Simulation summary

* InTi3N2 [P63/mmc]: r²SCAN net spin moment 0.00 μB/atom
* monoclinic K2NpPuS4 [P2/m]: r²SCAN+rVV10 net spin moment 1.12 μB/atom
* CaMn2O4 marokite: r²SCAN+U net spin moment 0.00 μB/atom
* trigonal InMnVF6 [P312], (11-20) slab, 5.5 Å film: PBEsol+U net spin moment 0.78 μB/atom
* trigonal WCrSi4C6 [P3m1], +2.4% biaxial strain in the (0001) plane: r²SCAN net spin moment 0.18 μB/atom
* cubic PuS [Pm-3m]: GGA-PBEsol net spin moment 2.92 μB/atom
* Fe2Pt [P-3m1], at 20 GPa: GGA-PBEsol net spin moment 1.96 μB/atom
* tetragonal FeCo2Ge [P4/mmm], +1.6% biaxial strain in the (001) plane: r²SCAN net spin moment 1.46 μB/atom [lab value: unstrained FeCo2Ge (Fm-3m): saturation moment per atom 1.498 μB (polycrystal, saturation magnetization)]
* tetragonal ErAu2 [I4/mmm]: r²SCAN (remark: 4f moments left out) net spin moment 0.00 μB/atom
* MoSbF6 [R-3]: LDA net spin moment 0.38 μB/atom
* rhombohedral CrRuIrGa [R3m], -1% uniaxial strain along [1-100]: HSE net spin moment 0.00 μB/atom
* cubic WCu3 [Pm-3m], on the lattice of WRu3: SCAN net spin moment 0.48 μB/atom